HSE06 predicts that TiV2O7 (space group Pa-3) has a calculated direct band gap of 3.45 eV and a calculated energy gap including spin-orbit interaction of 3.43 eV.

HSE06 gives MoO3 (space group P2/c) a calculated direct band gap of 3.14 eV. As measured, MoO3 (orthorhombic alpha-MoO3, Pnma) has a smallest direct gap of 3.2 eV (nanostructure, diffuse reflectance spectroscopy).

HSE06 gives Fe2InCl8 (space group Cm, monoclinic) a calculated direct band gap of 1.36 eV.

HSE06 predicts that C12H26Cl2N6O12Pd (space group P-1, triclinic) has a calculated direct band gap of 4.01 eV and a calculated energy gap including spin-orbit interaction of 3.96 eV.

HSE06 gives ordered K2.5Na0.5CeS3O12 (space group C2/m, monoclinic) a calculated direct band gap of 4.83 eV.

HSE06 predicts that Ca2TiO(PO4)2 (space group Cc, monoclinic) has a calculated direct band gap of 4.62 eV and a calculated energy gap including spin-orbit interaction of 4.62 eV.

HSE06 predicts that Na3AsS4 (sodium thioarsenate) (space group I-43m, cubic) has a calculated direct band gap of 2.69 eV and a calculated energy gap including spin-orbit interaction of 2.67 eV.

HSE06 gives RbYP4O12 (space group P21/c, monoclinic) a calculated direct band gap of 7.59 eV and a calculated energy gap including spin-orbit interaction of 7.58 eV.

r2SCAN gives claudetite I (arsenic(III) oxide) a calculated direct band gap of 4.49 eV. Experiment gives it a band gap of 4.0 eV (monoclinic).

HSE06+D3 gives ordered W0.5Mo0.5S2 (space group Pm, monoclinic) a calculated direct band gap of 2.17 eV, a calculated energy gap including spin-orbit interaction of 1.21 eV, a crystallographic density Dx of 6.78 g/cm³ and a ΔE vs. competing phases of -2 meV/atom. Experimentally, W0.5Mo0.5S2 (alloy, P63/mmc) has a smallest direct gap of 1.86 eV (300 K, A exciton transition energy, exciton binding not added). Experimentally, W0.5Mo0.5S2 (alloy, P63/mmc) has a band gap of 1.4 eV (photoluminescence at ambient conditions).

HSE06 predicts that Ba2WO5 (space group Pnma) has a calculated direct band gap of 4.42 eV, a crystallographic density Dx of 7.28 g/cm³ and a ΔE vs. competing phases of -21 meV/atom. When Ba2WO5 (Pnma) is measured, the band gap is 3.9 eV (powder, UV-vis diffuse reflectance).

HSE06 predicts that C5H5ClN4 (space group Cmce, orthorhombic) has a calculated direct band gap of 3.95 eV and a calculated energy gap including spin-orbit interaction of 3.89 eV.

HSE06 predicts that C10H10BrO5P (space group P-1, triclinic) has a calculated direct band gap of 3.36 eV and a calculated energy gap including spin-orbit interaction of 3.33 eV.

HSE06 gives MnSc2ZrS6 (space group R3, rhombohedral) a calculated direct band gap of 2.38 eV.

HSE06 predicts that ZnCo2O4 (space group P4122) has a calculated direct band gap of 2.44 eV. Experiment gives ZnCo2O4 (Fd-3m) a band gap of 1.3 eV (film, x-ray photoemission and absorption with optical spectroscopy).

r2SCAN+rVV10 gives Tl2O (thallous oxide) (space group R-3m, rhombohedral) a calculated direct band gap of 0.92 eV and a calculated energy gap including spin-orbit interaction of 0.68 eV.

r2SCAN predicts that Bi4Ru6O19 (space group P1, triclinic) has a calculated direct band gap of 0.23 eV and a calculated energy gap including spin-orbit interaction of 0.15 eV.

vdW-DF3-opt2 gives alpha-MgH2 (space group P42/mnm) a calculated direct band gap of 4.63 eV.

HSE06 gives CaMgS2 (space group P3m1, trigonal) a calculated direct band gap of 3.76 eV.

HSE06+D3 predicts that Bi2CoSnO6 (space group P21/c, monoclinic) has a calculated direct band gap of 3.80 eV and a crystallographic density Dx of 9.24 g/cm³.

r2SCAN gives Cd3BeS4 (space group I-42m, tetragonal) a calculated direct band gap of 2.15 eV.

HSE06 gives ZnSi2O5 (space group Cccm, orthorhombic) a calculated direct band gap of 6.27 eV.

HSE06 gives NaCN2H (sodium hydrogen cyanamide) (space group Pbcm, orthorhombic) a calculated direct band gap of 5.56 eV and a calculated energy gap including spin-orbit interaction of 5.56 eV.

HSE06 gives Sm3NbO7 (space group P21/c, monoclinic) (remark: 4f levels left out) a calculated direct band gap of 4.58 eV.